Simulation summary

Crystal & Symmetry & Case & Theory & Remark & Result & measured \\
\hline
Au$_2$Sn$_3$(11$\bar{2}$0) surface & #167 & 10.9 Å film & DFT-PBEsol & - & electronic density of states near the Fermi level (within about 0.2 eV) 0.500 states/eV per atom & - \\
BaMoN$_3$ & #12 & - & DFT-r2SCAN & - & distance to the convex hull 68 meV atom⁻¹; cohesive energy 5.12 eV per atom; ρ 5.45 g/cm³ & - \\
CuAl2Se3S & P1 & - & DFT-HSE06 & - & calculated minimum direct band gap 0.81 eV & - \\
YWN$_3$ & #15 & electron transport & r²SCAN + SOC & - & largest ratio of power factor to scattering time at 300 K 15 ×10¹⁰ W/(m K² s); largest ratio of power factor to scattering time at 600 K 21 ×10¹⁰ W/(m K² s); largest ratio of power factor to scattering time at 900 K 25 ×10¹⁰ W/(m K² s) & - \\
Ba$_2$SeS$_6$ & #2 & - & DFT-HSE06 & - & calculated bandgap energy 2.00 eV & - \\
La6Fe13Sn & I4/mcm & - & DFT-r2SCAN & - & ρ 6.88 g/cm³ & - \\
Na2UTeO7 & Ama2 & - & DFT-r2SCAN & - & max. EO coefficient r$_{ij}$ 1.70 pm/V; maximum electro-optic figure of merit n³r 12.3 pm/V; maximum electro-optic figure of merit n³r/ε (ε along the field) 1.02 pm/V & - \\
MnCN2 & R-3m & - & DFT-r2SCAN & without LO-TO splitting & highest Γ-point phonon frequency 2057 cm-1 & - \\
In$_6$AlSb$_7$ & #1 & neutral antimony vacancy defect (site 1 of 7), 28-atom cell, from the pure elements & PET-OMat-S (machine-learned potential) & - & formation energy 2.21 eV & - \\
C$_{16}$H$_{13}$NO$_2$ & #2 & - & r²SCAN+rVV10 & - & occupation n_2p per N atom 3.6; nitrogen 2p band centre (filled states only, valence band top at zero) -3.28 eV & - \\
orthorhombic nickel germanide & - & - & SOGGA11 & - & atomic volume 14.4 A^3/atom & volume = 13.40 Å³/atom (diffraction) \\
cobalt disilicide (CoSi$_2$) & #225 & manganese–vacancy pair moving on the cobalt sublattice, fluorite-type & DFT-r2SCAN & The search reached its limit of time before it had tried every likely hop, so a lower path is likelier than usual & barrier to migration along, but not necessarily only along, [0 1 1] 2.48 eV & - \\
Sr$_3$Cu$_2$As$_4$ & #12 & - & DFT-r2SCAN & - & volume-specific absorption cross-section σ$_{abs}$/V of a small sphere in H₂O (400–700 nm) 14 μm²/μm³; volume-specific absorption cross-section σ$_{abs}$/V of a small sphere in H₂O (700–1350 nm) 4.1 μm²/μm³ & - \\
TbAgPb & P63mc & - & DFT-r2SCAN & - & stiffness coefficient c$_{11}$ 131 GPa; stiffness coefficient c$_{12}$ 68.1 GPa; stiffness coefficient c$_{13}$ 37.8 GPa; stiffness coefficient c$_{33}$ 107 GPa; stiffness coefficient c$_{44}$ 45.7 GPa & - \\
HfZrFe$_2$Ir$_2$Al$_2$ & #115 & - & DFT-r2SCAN & - & atomic volume 14.6 A^3/atom & - \\
HgIn4As4Se & R3m & (0001) surface, ending in Hg over Se & r²SCAN+rVV10 & - & electron work function 5.25 eV & - \\